Simulation summary

DFT-LDA run on monoclinic BiSb3S3Te3 in Cm, 2D slab, 1L finished: calculated smallest direct gap = 0.948 eV
PET-OMat-S (machine-learned potential) run on D022 Pt3V finished: volume = 14.9 Å³/atom; vs experimental value: volume 14.36 Å³/atom (diffraction)
PET-OMAD-S (machine-learned potential) run on purple gold (AuAl2) finished: bulk modulus = 102 GPa
r2SCAN meta-GGA run on Hf5SnC3S in R3m finished: formation energy = -1.16 eV/atom
PET-OMAD-S (machine-learned potential) run on hexagonal MoHfN2 in P-6m2 (remark: without LO-TO splitting) finished: highest zone-center phonon frequency = 575 cm-1
r2SCAN+rVV10 run on tetragonal cadmium diarsenide (CdAs2) in I4122 finished: share of the lattice thermal conductivity in r2SCAN with dispersion forces at 300 K that is left in grains of 50 nm = 50 %
GW (G₀W₀@PBE) run on wurtzite boron nitride, shear strain of +3% between the [1-100] and [0001] directions finished: calculated band gap = 6.69 eV; vs experimental value: unstrained BN (hexagonal, P63/mmc): band gap 6.4 eV (approximate)
r2SCAN meta-GGA run on hexagonal OsSc6Te2 in P-62m finished: density = 5.94 g/cm³, energy above competing phases = -12 meV/atom, cohesive energy = 4.88 eV/atom, states at Fermi level = 0.85 per eV per atom